1. FePtP6 [C2/m]: BEEF-vdW formation energy -0.44 eV/atom
2. HfSe3 (001) [P21/m] grown on CaGe2O5 (10-1) [P-1]: r2SCAN+rVV10 with HSE06 band edges valence offset (film less substrate) 1.03 eV, conduction offset (film less substrate) -2.81 eV
3. Cs3Sn2GeBr9 [P-3m1]: r2SCAN+rVV10 energy above hull 15 meV/atom, cohesive energy 3.09 eV/atom, density 4.33 g/cm³, formation energy with spin-orbit coupling -1.306 eV/atom
4. PbAcCuS3 [P21/m]: r2SCAN+rVV10 electron mass (along b) 0.56 m_e, electron mass (at 3° from the normal to the ab plane) 0.97 m_e, electron mass (at 3° from a) 3.1 m_e
5. Mg4Ru2CuAg [P4/mmm], 3 + 3 superlattice: PET-OMAD-S (machine-learned potential) formation energy 0.00 eV/atom
6. IrGaGe2 [Cmcm]: r2SCAN interband ε2 (3 eV) 21, interband ε2 (5 eV) 15
7. Ca2Pt4Zn3 [Cmce]: r2SCAN resistivity times mean free path along worst axis 26.5 ×10⁻¹⁶ Ω m²
8. EuCoTeO6 [P-31c]: r2SCAN+U computed least direct gap 0.47 eV, computed band gap with spin-orbit coupling 0.47 eV
9. Ia-3 In2O3(100) on P-1 Ca2V2O7(101): r2SCAN+rVV10 shortest distance across 2.04 Å
10. La2AuAl3 [P63/mmc]: r2SCAN width of hyperbolic range 0.00 eV, mean interband ε2 from 800 to 2500 nm 46
11. ordered GeS0.25Te0.75 [R3m]: PBEsol bulk modulus 45 GPa
12. AgAsS2 [Pnma]: r2SCAN with the gap of HSE06, with independent particles highest principal long-wave refractive index 3.41, energy of the single oscillator that stands for its dispersion 3.9 eV
13. RbTlVI6 [P312]: r2SCAN+U+rVV10 mean Bader charge (Rb) 0.83 e, mean Bader charge (Tl) 0.83 e, mean Bader charge (V) 1.28 e, mean Bader charge (I) -0.49 e
14. Rb2LaF5 [Pnma]: PBE0 formation energy -3.61 eV/atom
15. RbLi4Cu3F12 [Im-3]: r2SCAN interband ε2 (0.5 eV) 0.00, interband ε2 (0.75 eV) 0.00, interband ε2 (1 eV) 0.15, interband ε2 (1.25 eV) 0.16, interband ε2 (1.5 eV) 0.08, interband ε2 (2 eV) 0.07
16. Na2Sn(C2O4)2 [C2/c]: r2SCAN volume 12.6 Å³/atom [experimental value: volume 12.73 Å³/atom (diffraction)]
17. Sr2Pr2As3Br [R-3m], temperature: 300: r2SCAN+rVV10 lattice thermal conductivity along c at 300 K by the Boltzmann equation in r2SCAN 1.61 W/(m K)
18. GaAl2N3 [Imm2], -1% biaxial strain in the (001) plane: r2SCAN lowest optical phonon at the zone centre (negative if imaginary) 220.4 cm⁻¹, mean lattice thermal conductivity at 300 K 123.5 W/(m K), mean lattice thermal conductivity at 300 K with a single isotope of each element 130.0 W/(m K)
19. Sr3TlN [P63/mmc], (11-20) surface: r2SCAN+rVV10 work function 2.76 eV
20. CaNiO2 [Cmcm]: r2SCAN (remark: doubtful) lowest optical phonon at the zone centre (negative if imaginary) -115.1 cm⁻¹
21. 2H-MoS2 [P63/mmc], O on S's site next to W on Mo's site: HSE06 (remark: shallow levels aren't counted) only stable charge 0 e
22. amorphous (Al2O3)0.471(HfO2)0.529: r2SCAN+rVV10 (remark: a learned potential made the glass; this method failed its lab check; its conductivities tend to be low) Allen-Feldman thermal conductivity (100 K) 0.373 W/(m K), Allen-Feldman thermal conductivity (150 K) 0.575 W/(m K), Allen-Feldman thermal conductivity (200 K) 0.740 W/(m K), Allen-Feldman thermal conductivity (250 K) 0.866 W/(m K), Allen-Feldman thermal conductivity (400 K) 1.08 W/(m K), Allen-Feldman thermal conductivity (500 K) 1.16 W/(m K)
23. Ba2CrO5 [C2/m], (001) facet, O termination above CrO, from the bulk band edges: r2SCAN surface ionization energy 5.47 eV
24. MgTi2O4 [I41/a], paired Mg-on-Ti and Ti-on-Mg antisites, charge: 0: r2SCAN+U energy to exchange two nearby atoms 0.72 eV
25. 4H-SiC, Cl_C-As_Si associate: HSE06 transition level above valence band (0/-1) 3.11 eV, transition level below conduction band (0/-1) 0.03 eV
26. Bi2Th2O6Se [I4/mmm]: r2SCAN with the gap of HSE06, with independent particles film's extinction coefficient k at 248 nm 1.64, film's refractive index n at 248 nm 2.65
27. ThCo2Sn2 [P4/nmm]: r2SCAN shear modulus 39 GPa, Young's modulus 103 GPa
28. Sr2MnCmO6 [P21/c]: r2SCAN+U quadrupole coupling size (Mn) 3.54 MHz, highest NQR line (Mn) 1.02 MHz
29. amorphous O60La20Al20, point defect V_Al: HSE06 (remark: this method missed its lab check; a learned potential made the glass) standard deviation over sites of the vertical level above valence band (charge -2 to -3) 0.24 eV
30. C6H16N6NiS2 [P-1]: r2SCAN+rVV10 shifted to the HSE06 gap refractive index at 589 nm (at 37° from a) 1.61, refractive index at 589 nm (at 54° from c) 1.86, refractive index at 589 nm (at 48° from b) 1.92
31. Pb4IF7 [Cmcm]: r2SCAN electrons per atom (filled shells, F 2p) 5.6, band centre from the valence band top (filled shells, F 2p) -3.59 eV
32. RbNiSe2 [I-4m2]: LDA volume 23.4 Å³/atom